Computed values

1. ordered In₀.₈Ga₀.₂P₀.₂As₀.₈ (space group R3m), +3% biaxial strain in the (0001) plane: DFT-PBEsol (remark: doubtful: differences from other cells or methods may come from unequal k-meshes, smearings or other settings; without LO-TO splitting) highest phonon wavenumber at q = 0 (without LO–TO splitting) 333 1/cm
2. Li₂AcAlO₄ (space group I4̄2m): r²SCAN shifted to the HSE06 gap with spin–orbit coupling optical absorption edge at 1 μm⁻¹ (direct transitions only) 5.92 eV, computed absorption onset energy minus bandgap 0.25 eV, optical absorption edge at 10 μm⁻¹ (direct transitions only) 6.91 eV, direct absorption coefficient at 589 nm 0.00 per μm, ideal PCE at 0.5 μm absorber thickness (direct transitions only) 0.0 %
3. Pd₃AuSn₆ (space group R3̄m): DFT-r2SCAN computed E_gap 0.00 eV
4. SrHfO₃ (space group P4mm): DFT-r2SCAN mean atoms-in-molecules (AIM) charge on Sr 1.64 e, mean atoms-in-molecules (AIM) charge on Hf 2.69 e, mean atoms-in-molecules (AIM) charge on O -1.44 e
5. Y₁₀In₃Sn₃ (space group P6̄2m): DFT-r2SCAN 5s-projected electron count per Sn site in the occupied bands 1.3, E_F-referenced center of mass of the occupied Sn 5s partial DOS -7.44 eV, 5p-projected electron count per Sn site in the occupied bands 3.2, E_F-referenced center of mass of the occupied Sn 5p partial DOS -2.01 eV
6. KMn₂FeO₆ (space group Cmcm): r²SCAN+U (remark: the magnetic order is undecided) magnetic moment 0.00 μB/atom
7. MnCo2P (space group Fm-3m), (331) surface: DFT-r2SCAN WF 4.50 eV
8. Sr₂LiAgIn₄Sn₂ (space group Aem2), 2 + 2 superlattice: DFT-PBEsol average volume per atom 26.0 Å^3/atom
9. ordered Ga₀.₂₅Al₀.₇₅N (space group P4̄3m), +1.5% biaxial strain in the (001) plane: evGW0@r²SCAN computed E_g (direct) 4.869 eV [measured: Ga0.25Al0.75N (alloy, wurtzite, P63mc): band gap 5.25 eV (film, 300 K, deep-UV photoluminescence)]
10. PbHfO3 (space group R3m): DFT-HSE06 average volume per atom 14.2 Å^3/atom [measured: PbHfO3 (Pbam): volume 14.10 Å³/atom (100 K, diffraction)]
11. Ca₃GaAs₃ (space group Pnma): DFT-r2SCAN phonon cutoff frequency 267 1/cm, highest LO phonon frequency at Γ 267 1/cm, ⟨ω_ph⟩ 155 1/cm, Debye temperature from the first moment of the phonon density of states 298 K, largest frequency gap in the phonon band structure 0 1/cm, energy of zero-point lattice vibrations 28.9 meV per atom
12. P-3m1 Rb2PtC2(10-10) on P-4m2 CdZnTe2(100) [zincblende (110)]: r²SCAN+rVV10 interfacial work of separation 0.21 J m-2, d_min (film–substrate) 3.62 Å, interface dipole potential step ΔV -1.64 eV